DFT results

BiGa(BO3)2 (space group R-3) by GGA-PBE -> calculated direct band gap 4.30 eV
solid solution of 11 mol% ZnSe in ZnTe, Li-doped at a level of 10^17.3 cm⁻³, after growth at 1000 °C with anion share 0.8 by HSE (33% exact exchange) defect and phase energies in mass action -> log10 dopant solubility [cm^-3] 20.46, μ − μ_sat -0.965 eV
SiGe (space group P-6m2) by WC (remark: doubtful: the gap is so narrow that the bands may be inverted) -> electron effective mass m* 0.39 m_e
RbCu2F5 (space group C2/c) by r²SCAN -> maximum altermagnetic splitting ΔE_max 0.23 eV, mean altermagnetic band splitting 0.048 eV, energy gain of the most stable altermagnetic configuration over the lowest non-altermagnetic one 4.9 meV per magnetic atom
perovskite HoScO3 by r²SCAN -> B0 182 GPa
Ga3Al2SbAs4 (space group Cm) by r2SCAN+rVV10 -> m*_DOS,e 0.29 m_e, lightest principal electron mass 0.13 m_e, electron effective mass in the heaviest direction 0.31 m_e, CB to CB+1 separation ΔE at the CBM k-point 1.01 eV, DOS effective mass md* for holes 0.77 m_e, mh* along the lightest direction 0.11 m_e
TaSe2, sheet by LDA (VWN) -> mean density of states in a window of roughly ±0.2 eV centred on EF 0.818 states/eV per atom
Li3MgZn4 (space group I-42d) by r²SCAN -> calculated energy gap 0.00 eV
Cd(OH)2 (space group Fdd2) by r2SCAN+D4 -> net spin moment 0.00 μB/atom
tetragonal ReSi2 by r²SCAN -> net spin moment 0.00 μB/atom
W7Ta (space group P-4m2) by GGA-PBEsol -> frequency of the lowest Γ-point optical mode (negative values denote imaginary frequencies) 101.3 cm^-1, phonon-limited in-plane resistivity ρab at 300 K 18.50 μΩ·cm, c-axis ρe-ph at 300 K 16.37 μΩ·cm, λep 0.233, electron mean free path at 300 K 10.62 nm
Na2WBr6 (space group R-3) by r2SCAN+rVV10 -> ΔEf -1.08 eV atom⁻¹
MgCdS2 (space group Pmc21) by r2SCAN+rVV10 -> V/N 23.7 A^3/atom
Mo, at p = 5 GPa by AM05 -> V/N 15.0 A^3/atom [expt.: Mo (Im-3m) at ambient pressure: volume 15.58 Å³/atom (diffraction)]
BaMg2As2 (space group I4/mmm) by GGA-PBE -> ΔEf -0.93 eV atom⁻¹
TiMoCu (space group P4/nmm) by r²SCAN -> net spin moment 0.00 μB/atom
double perovskite Ca2TiSiO6 by r²SCAN -> V/N 10.2 A^3/atom [expt.: volume 10.17 Å³/atom (diffraction)]
RbKTe (space group F-43m) by rSCAN -> electron effective mass m* 0.31 m_e
KMgSb (space group P4/nmm) by r²SCAN -> high-frequency dielectric constant ε∞ 6.56, lowest optical phonon frequency ω_opt(Γ) 80 cm^-1, max. Gamma-point phonon frequency (incl. LO/TO splitting) 272 cm^-1, inverse effective dielectric constant (1/ε∞ − 1/ε_0) 0.0618
LiMgPd (space group Pbam), without spin polarization by r²SCAN -> V/N 15.9 A^3/atom
wurtzite ZnO (space group P63mc), at 8 GPa by GGA-PBEsol (remark: without LO-TO splitting) -> highest phonon wavenumber at q = 0 (without LO–TO splitting) 569 cm^-1 [expt.: ZnO (P63mc) at ambient pressure: highest zone-centre phonon 551.7 cm⁻¹ (single crystal, 10 K, inelastic neutron scattering)]
NaGaTe2 (space group I-42d) by r²SCAN -> ρ 4.26 g/cm³, ΔE vs. competing phases 5 meV/atom, cohesive energy 2.83 eV atom⁻¹
Ta2H (space group P42/mmc) by r²SCAN -> ΔEf -0.02 eV atom⁻¹ [expt.: Ta2H (phase not stated): formation enthalpy -32.6 kJ/mol (single crystal, 298 K)]
rock-salt YS (space group Fm-3m), -1% uniaxial strain along [110] by r²SCAN -> frequency of the lowest Γ-point optical mode (negative values denote imaginary frequencies) 289.7 cm^-1, λep 0.735, electron mean free path at 300 K 4.093 nm